Calculated properties

amorphous Ge44Si16Se40 was studied in r2SCAN+rVV10 (remark: a learned potential made the glass), where its density (d) equals 4.426 g/cc, its Young's modulus of elasticity equals 43.487 GPa, its mean coordination number ⟨r⟩ equals 3.207, its average bond length equals 2.426 angstrom and its ΔE_form equals -0.095 eV atom⁻¹. orthorhombic Er5Si4 was studied in r²SCAN, where its theoretical density equals 7.85 g/cc. In the lab, it shows a density of 7.983 g/cm³ (X-ray). amorphous B69P23Sr8 oxide was studied in r2SCAN+rVV10 (remark: a learned potential made the glass), where its density (d) equals 2.458 g/cc, its Young's modulus of elasticity equals 41.966 GPa, its average cation coordination equals 3.703, its average bond length equals 1.602 angstrom and its ΔE_form equals -2.549 eV atom⁻¹. Within r²SCAN, Cd5 Rb1 (P6/mmm) is found to have a theoretical density of 6.545 g/cc, an avg. NN distance rNN of 3.109 angstrom, a cell parameter a of 6.301 angstrom, a c lattice constant of 4.778 angstrom and an avg. 1NN shell distance (Cd site) of 3.052 angstrom. S1 Se1 Ta1 (P3m1) was studied in optB88-vdW, where its theoretical density equals 7.68 g/cc, its decomposition energy (negative if stable) equals 23 meV atom⁻¹ and its Fermi-level density of states equals 0.57 per eV per atom. Er4I5 (C2/m) was studied in r2SCAN+rVV10, where its theoretical density equals 7.24 g/cc. amorphous 57ZrO2-33BaO-10TiO2 (mol%) was studied in r2SCAN+rVV10 (remark: a learned potential made the glass), where its mass per unit volume equals 5.14 g/cc. ordered Hf0.25Zr0.75Cu (Cm) was studied in r²SCAN, where its theoretical density equals 8.52 g/cc. Within r²SCAN, amorphous W70B17Si13 alloy (remark: a learned potential made the glass) is found to have a density (d) of 15.794 g/cc and a ΔE_form of 0.142 eV atom⁻¹. a-Ge6Se94 was studied in r2SCAN+rVV10 (remark: a learned potential made the glass), where its density (d) equals 4.157 g/cc, its Young's modulus of elasticity equals 11.264 GPa, its mean coordination number ⟨r⟩ equals 2.123, its average bond length equals 2.365 angstrom and its ΔE_form equals 0.043 eV atom⁻¹. C4H6S2 (Fdd2) was studied in r2SCAN+D3(BJ), where its theoretical density equals 1.315 g/cc, its avg. NN distance rNN equals 1.194 angstrom, its unit-cell edge length b equals 34.37 angstrom, its c lattice constant equals 5.086 angstrom and its avg. 1NN shell distance (S site) equals 1.345 angstrom. Within r²SCAN, LiScO2 (I41/amd) is found to have a theoretical density of 3.44 g/cc, a decomposition energy (negative if stable) of -67 meV atom⁻¹ and a cohesive energy Ec of 6.07 eV atom⁻¹. Co3 Fe3 Si3 Ta1 Ti2 (Imm2) was studied in r²SCAN, where its theoretical density equals 8.278 g/cc, its avg. NN distance rNN equals 2.464 angstrom, its cell parameter a equals 4.055 angstrom, its unit-cell edge length b equals 12.16 angstrom, its c lattice constant equals 5.737 angstrom and its avg. distance from Ti to its 8 NNs equals 2.477 angstrom. Within r2SCAN+rVV10, Cr3 Na4 O14 U1 (P-1) is found to have a theoretical density of 3.86 g/cc, a decomposition energy (negative if stable) of -23 meV atom⁻¹ and a cohesive energy Ec of 5.07 eV atom⁻¹. Al2 Ga2 Nb1 Zr1 (C2/m) was studied in r²SCAN, where its theoretical density equals 6.22 g/cc, its decomposition energy (negative if stable) equals 106 meV atom⁻¹, its cohesive energy Ec equals 4.62 eV atom⁻¹ and its Fermi-level density of states equals 0.29 per eV per atom. Within r²SCAN, Ag2 Sn1 (I4/mmm) (remark: elastically unstable) is found to have a theoretical density of 9.29 g/cc. Ba1 Ga1 Ge1 (P-6m2) was studied in r²SCAN, where its theoretical density equals 5.580 g/cc, its avg. NN distance rNN equals 2.859 angstrom, its cell parameter a equals 4.327 angstrom, its c lattice constant equals 5.133 angstrom and its average Ga-site bond length (3 nearest neighbors) equals 2.498 angstrom. Within r²SCAN, Ca1 La2 Y4 (R-3m) is found to have a theoretical density of 4.44 g/cc. Within r²SCAN, P1 Rh6 Sc2 (Fm-3m) is found to have a theoretical density of 8.96 g/cc, a decomposition energy (negative if stable) of -30 meV atom⁻¹, a cohesive energy Ec of 5.76 eV atom⁻¹ and a Fermi-level density of states of 0.79 per eV per atom. Within r2SCAN+U, Cr1 In2 O3 (P2_1/c) is found to have a theoretical density of 6.04 g/cc and a decomposition energy (negative if stable) of 66 meV atom⁻¹. Within r²SCAN, Mo3 Nb4 Ti1 (R-3m) is found to have a theoretical density of 8.72 g/cc, a decomposition energy (negative if stable) of 9 meV atom⁻¹, a cohesive energy Ec of 6.01 eV atom⁻¹ and a Fermi-level density of states of 0.78 per eV per atom. S4 Tm3 (Cmmm) was studied in r2SCAN+rVV10, where its theoretical density equals 6.76 g/cc, its decomposition energy (negative if stable) equals 5 meV atom⁻¹ and its Fermi-level density of states equals 0.21 per eV per atom. Within r²SCAN, C1 K3 O3 Rb1 S1 Se1 (P3m1) is found to have a theoretical density of 2.54 g/cc, a decomposition energy (negative if stable) of 44 meV atom⁻¹ and a cohesive energy Ec of 4.04 eV atom⁻¹. Within r²SCAN, Mn4FeCo3 (Immm) is found to have a theoretical density of 7.76 g/cc, a decomposition energy (negative if stable) of 58 meV atom⁻¹, a cohesive energy Ec of 4.14 eV atom⁻¹ and a Fermi-level density of states of 0.25 per eV per atom. Co2 Ni3 Ru2 (R3m) was studied in PBEsol, where its theoretical density equals 10.27 g/cc, its avg. NN distance rNN equals 2.478 angstrom, its cell parameter a equals 2.556 angstrom, its c lattice constant equals 42.56 angstrom and its average Ru-site bond length (12 nearest neighbors) equals 2.574 angstrom. Within r²SCAN, Ag1 Li1 S4 Sc2 (Imma) is found to have a theoretical density of 3.68 g/cc, a decomposition energy (negative if stable) of 22 meV atom⁻¹ and a cohesive energy Ec of 4.74 eV atom⁻¹. a-Ge19Se81 was studied in r2SCAN+rVV10 (remark: a learned potential made the glass), where its mass per unit volume equals 4.17 g/cc. Within r2SCAN+rVV10, As2 Au5 Ti2 (P-1) is found to have a theoretical density of 13.00 g/cc, a decomposition energy (negative if stable) of 65 meV atom⁻¹, a cohesive energy Ec of 4.31 eV atom⁻¹ and a Fermi-level density of states of 0.45 per eV per atom. EuSnI4 (P2/m) was studied in r²SCAN, where its theoretical density equals 4.79 g/cc, its decomposition energy (negative if stable) equals -1 meV atom⁻¹ and its cohesive energy Ec equals 2.95 eV atom⁻¹. Within r²SCAN, hexagonal-diamond germanium (P6_3/mmc) is found to have a theoretical density of 5.284 g/cc, an avg. NN distance rNN of 2.452 angstrom, a cell parameter a of 3.997 angstrom, a c lattice constant of 6.600 angstrom and an average Ge-site bond length (4 nearest neighbors) of 2.457 angstrom. When Ge (Fd-3m) is measured, the density is 5.36 g/cm³ (298 K). When Ge (P63/mmc) is measured, a = 3.986, c = 6.577 Å (nanostructure, synchrotron X-ray diffraction). Within r2SCAN+rVV10, amorphous 51.5Bi2O3-48.5PbO (mol%) (remark: a learned potential made the glass; the cells have voids) is found to have a mass per unit volume of 8.05 g/cc. Within r²SCAN, Rb3Te (Pnma) is found to have a theoretical density of 2.83 g/cc, a decomposition energy (negative if stable) of 95 meV atom⁻¹, a cohesive energy Ec of 1.94 eV atom⁻¹ and a Fermi-level density of states of 0.31 per eV per atom.